Computed values

1. rhombohedral perovskite KNbO3: DFT-r2SCAN cell volume per atom 13 Å^3/atom [observed: KNbO3 (P4mm): volume 12.98 Å³/atom (diffraction)]
2. orthorhombic SrAlF5 in Cmcm, No. 63: DFT-r2SCAN crystallographic density Dx 3.80 g/cm³, decomposition energy (negative if stable) 49 meV atom⁻¹, cohesive energy of the solid 5.40 eV/atom